We ran GGA-PBE on Y2InN3 in P-3m1, no. 164 (remark: doubtful) and found that its hole mass (harmonic mean over directions) is 0.568 m_e.

Experimentally, ThTe3 (P21/m) has a density of 7.4 g/cm³ (monoclinic, pycnometric). When ThTe3 in P21/m, no. 11 is calculated with r2SCAN+rVV10, the density is 7.15 g/cm³, the energy above competing phases is -24 meV/atom and the cohesive energy is 4.63 eV/atom.

When Pb5S4Se(010) surface in Immm, no. 71 (8.9 Å film) is calculated with revTPSS (remark: doubtful: it includes the strain energy of another functional's geometry), the surface energy is 0.25 J/m².

When ScInN2 in P4/mmm (at 12 GPa) is calculated with GGA-PBEsol (remark: without LO-TO splitting), the highest zone-center phonon frequency is 555 cm⁻¹.

When BaMn2O3 in Immm, no. 71 is calculated with spin-polarised G₀W₀@HSE06 (with PBE+U's spin-orbit coupling added), the splitting of the conduction edge between the spins by G0W0 from HSE06 with spin-orbit coupling is 0.00 eV, the band gap by G0W0 from HSE06 with spin-orbit coupling is 3.27 eV and the margin from the conduction edge up to the lowest empty d level by G0W0 from HSE06 with spin-orbit coupling is 1.64 eV.

When Rb2TaOF5 in I4, no. 79 is calculated with r2SCAN+rVV10, the volume is 18.4 Å³ per atom.

We ran LDA on TiSiC2 in P3m1 (at 12 GPa) (remark: doubtful) and found that its hole mass (harmonic mean over directions) is 1.423 m_e.

We ran GGA-PBEsol on RuIr in P-6m2 (-1% biaxial strain in the (10-10) plane) and found that its computed band gap is 0.00 eV.

When BiSeI in Cmc21 is calculated with r2SCAN, of the electrons alone, the refractive index is 2.831 and the birefringence is 0.542.

Experiment gives ScPdSb (F-43m) at ambient pressure a band gap of 0.23 eV. When half-Heusler ScPdSb in F-43m (at 6 GPa) is calculated with GGA-PBEsol, the computed band gap is 0.31 eV.

When TcBeGa2 in I4/mmm, no. 139 is calculated with r²SCAN, the volume is 12.9 Å³ per atom.

We ran HSE06 with spin-orbit coupling on Rb2Zn3Te2Se2 in C2, no. 5 and found that its share of the conduction edge's spins on one axis in HSE06 is 98 %, its spin splitting at the conduction edge in HSE06 is 3 meV, its band gap with spin-orbit coupling in HSE06 is 1.98 eV, its share of the valence edge's spins on one axis in HSE06 is 97 %, its spin splitting at the valence edge in HSE06 is 2 meV and its Rashba coefficient of the conduction edge in HSE06 is 0.27 eV Å.

When LaSBr in P21/c, no. 14 is calculated with GGA-PBE, the volume is 30.5 Å³ per atom.

When Cs2ScF5 in P4/mmm, no. 123 is calculated with r²SCAN, the net magnetic moment is 0.00 μB per atom.

In experiments on Ti2O3 (corundum), the band gap is 0.1 eV (approximate, low-temperature semiconducting phase). When Ti2O3 in C2/c, no. 15 is calculated with HSE06, the band gap by HSE06 is 1.90 eV.

We ran r²SCAN on NaCa2Mg5Pd2 in P4/mbm, no. 127 and found that its formation energy is -0.33 eV per atom.

As measured, BaSe (Fm-3m) at ambient pressure has a bulk modulus of 41.5 GPa. When rock-salt BaSe (at 1 GPa) is calculated with GGA-PBEsol, the bulk modulus is 45 GPa.

In experiments on Na2CO3 (C2/m), the density is 2.53 g/cm³ (specific gravity) and the cohesive energy is 2809.5 kJ/mol (enthalpy of atomisation at 298 K). We ran r²SCAN on monoclinic Na2CO3 and found that its density is 2.61 g/cm³, its energy above competing phases is -250 meV/atom and its cohesive energy is 4.92 eV/atom.

When BGaP2 in P-4m2, no. 115 is calculated with GGA-PBEsol, the volume is 15.5 Å³ per atom.

When MnFeCoSi in P42/mmc, no. 131 is calculated with r²SCAN, the volume is 10.8 Å³ per atom.

We ran PBE+D3(BJ) on an isolated sheet of WMoTe4 in Pmn21, no. 31 (4 layers) and found that its cleavage energy is 0.59 J/m².

When Rb2Na3Nb5O15 in R3c, no. 161 is calculated with r2SCAN, of the electrons alone, at long wavelengths, the birefringence is 0.094 and the refractive index is 2.215.

We ran derived from a calculation of effective masses (r2SCAN on HSE06+D3's structure, without spin-orbit coupling) on Te2BrCl in C2/m, no. 12 and found that its contrast between the electrons' and the holes' directions in r2SCAN is 12.3.

When Mo2Mn4AlSi in R-3m, no. 166 is calculated with r²SCAN, the density is 6.91 g/cm³, the cohesive energy is 4.15 eV/atom and the states at Fermi level is 0.38 per eV per atom.